scheelite-type NaIO4: calculated and measured properties

Static dielectric constant. Calculations give 8.43 with PBE0, 8.32 with HSEsol, 7.69 with r²SCAN0, 9.27 with PBEsol, 8.06 with r²SCAN+D3, 11.7 with BLYP, 9.287 with PBE, 13.8 with revPBE, 10.2 with LDA, 8.49 with HSE06, 7.9 with r²SCANh, 9.45 with B3LYP, 8.09 with r²SCAN+rVV10 and 8.1 with r2SCAN. Experiment gives 6.3 (scheelite structure, polycrystal, 298 K).

Volume. Calculations give 15.01 Å³/atom with PBE, 14.94 Å³/atom with PET-OMat-S (machine-learned potential), 13.94 Å³/atom with r2SCAN, 12.82 Å³/atom with LDA, 14.57 Å³/atom with PBE+D4, 16.91 Å³/atom with RPBE, 14.47 Å³/atom with revPBE+D3, 13.59 Å³/atom with r²SCAN+D3, 14.39 Å³/atom with PBE0, 13.94 Å³/atom with PET-MAD-S 1.6 (machine-learned potential), 13.93 Å³/atom with PBEsol, 13.64 Å³/atom with PBEsol+D3, 14.43 Å³/atom with HSE06 and 15.98 Å³/atom with MACE-MPA-0 (machine-learned potential). Experiment gives 14.18 Å³/atom (diffraction).

Highest zone-center phonon (calculated without LO-TO splitting). Calculations give 848 cm⁻¹ with r2SCAN, 797.7 cm⁻¹ with PBE, 811.7 cm⁻¹ with PBEsol, 790.5 cm⁻¹ with PET-OMAD-S (machine-learned potential), 745.9 cm⁻¹ with PBEsol+D3 and 791.8 cm⁻¹ with MACE-MPA-0 (machine-learned potential). In the lab it is 847.3 cm⁻¹ (powder, 293 K, Raman).

Formation energy. Calculations give -0.598 eV/atom with PBE, -0.611 eV/atom with r²SCAN0, -0.554 eV/atom with PBE0, -0.732 eV/atom with PBEsol, -0.729 eV/atom with r²SCAN+D4, -0.69 eV/atom with r2SCAN, -0.629 eV/atom with revPBE+D3, -0.541 eV/atom with BLYP, -0.731 eV/atom with r²SCAN+D3, -0.535 eV/atom with HSE06, corrected for spin-orbit coupling, -0.711 eV/atom with rev-vdW-DF2, -0.866 eV/atom with LDA, -0.627 eV/atom with HSE06+D3 and -0.548 eV/atom with HSE06. In the lab it is -429.28 kJ/mol, or -0.74153 eV/atom (formation enthalpy, 298 K) and -429 kJ/mol, or -0.741 eV/atom (formation enthalpy, 298 K).

Lattice constant a. Calculations give 5.416 Å with B3LYP, 5.265 Å with r²SCAN+rVV10, 5.367 Å with revPBE+D3, 5.316 Å with r2SCAN, 5.433 Å with PBE, 5.267 Å with HSE06+D3, 5.29 Å with r²SCAN0, 5.374 Å with PBE0, 5.378 Å with HSE06, 5.481 Å with BLYP, 5.204 Å with LDA, 5.56 Å with RPBE, 5.34 Å with PBEsol and 5.306 Å with r²SCANh. Measurements give 5.33 Å (H0_4 type), 5.34 Å (scheelite, 303 K, X-ray powder diffraction), 5.331 Å (tetragonal) and 5.32 Å (scheelite type).

Density. Calculations give 4.1 g/cm³ with HSE06, 4.25 g/cm³ with r2SCAN, 3.943 g/cm³ with PBE, 4.2 g/cm³ with rev-vdW-DF2, 4.38 g/cm³ with r²SCAN+rVV10 and 4.249 g/cm³ with PBEsol. Experiment gives 4.17 g/cm³ and 4.174 g/cm³ (H0_4, tetragonal).

Entropy at 300 K. Calculations give 149.2 J/(K mol NaO4I) with PBEsol. Measurements give 163 J/(mol K) (standard entropy, 298 K) and 163 J/(mol K) (standard entropy, 298.15 K).

Lattice constant c. Calculations give 11.72 Å with PBEsol, 12.64 Å with BLYP, 11.71 Å with r²SCAN0, 11.83 Å with r2SCAN, 11.36 Å with LDA, 11.98 Å with HSE06, 11.96 Å with PBE0, 12.05 Å with revPBE+D3, 13.13 Å with RPBE, 11.69 Å with r²SCAN+rVV10, 11.67 Å with HSE06+D3, 11.74 Å with r²SCAN+D4, 12.21 Å with PBE and 12.91 Å with revPBE. Measurements give 11.93 Å (scheelite type), 11.954 Å (tetragonal) and 11.95 Å (H0_4 type).

Thermal expansion at 300 K. Calculations give 36.13 10⁻⁶/K with PBEsol. Measurements give 49.43 10⁻⁶/K (powder, along c, 273 K, lattice parameters against temperature) and 54.87 10⁻⁶/K (scheelite, along c, 303 K, X-ray powder diffraction).